Calculated properties

Zr3MnIr2 intermetallic (Cmmm, orthorhombic) was studied in r2SCAN, where its V/N equals 18.0 A^3/atom.
Within r2SCAN+rVV10, SrGe2I6 (C2/m, monoclinic) (under biaxial strain of -1% in the (001) plane) is found to have a V/N of 38.9 A^3/atom.
Within r2SCAN, strontium neptunium vanadium oxide (SrNpVO6) (P312, trigonal) is found to have a V/N of 14.5 A^3/atom.
zinc-blende AlSb (under biaxial strain of -2.4% in the (001) plane) was studied in PBEsol, where its V/N equals 28.6 A^3/atom. Measurements on unstrained AlSb (F-43m) find a volume of 28.86 Å³/atom (diffraction).
aluminum titanium nitride (AlTi3N5) (P-1, triclinic) was studied in r2SCAN, where its V/N equals 10.4 A^3/atom.
Within r2SCAN, La5Pd5Ag2 intermetallic (C2/m, monoclinic) is found to have a V/N of 24.8 A^3/atom.
LiCl2F8 (C2/c, monoclinic) was studied in r2SCAN+rVV10, where its V/N equals 13.0 A^3/atom.
Within PBEsol+D3(BJ), Ba2LuPO6 (Fm-3m, cubic) (under biaxial strain of +1.6% in the (001) plane) is found to have a V/N of 12.6 A^3/atom.